DFT results

When HfTiPdCu (P4mm, tetragonal) is calculated with r²SCAN, the volume is 16 Å³ per atom.
When Cu2ZnO4 (I41/amd, tetragonal) is calculated with r²SCAN, the volume is 11 Å³ per atom.
We ran r²SCAN on Sn6Ge5Si5 (P3m1, trigonal) ((0001) in-plane biaxial strain of +1%) and found that its volume is 27 Å³ per atom.
In experiments on Ag3P11 (Cm), the volume is 20.31 Å³/atom (diffraction). We ran PET-OMat-S (machine-learned potential) on Ag3P11 (Cm, monoclinic) and found that its volume is 21 Å³ per atom.
We ran r²SCAN on CrMn4Al3 (P4/mmm) and found that its volume is 14 Å³ per atom.
We ran r²SCAN on Nb2Be3Al (P63/mmc) and found that its volume is 13 Å³ per atom.
We ran r²SCAN on Eu2Hf2O7 pyrochlore and found that its volume is 13 Å³ per atom.
When Cs2Pu3O6 (C2/m, monoclinic) is calculated with r²SCAN, the volume is 21 Å³ per atom.
When Ni2SiGe (Fm-3m) (at 8 GPa) is calculated with LDA, the volume is 11 Å³ per atom.
Experimentally, BaBiO3 (C2/m) at ambient pressure has a volume of 16.35 Å³/atom (diffraction). When monoclinic BaBiO3 (C2/m, monoclinic) (under an applied pressure of 6 GPa) is calculated with PET-OMat-S (machine-learned potential), the volume is 16 Å³ per atom.
When Ti8FeCu3 (P4/mmm) is calculated with r²SCAN, the volume is 15 Å³ per atom.
We ran r2SCAN+rVV10 on Sr5Au2Bi5 (C2/m, monoclinic) and found that its volume is 33 Å³ per atom.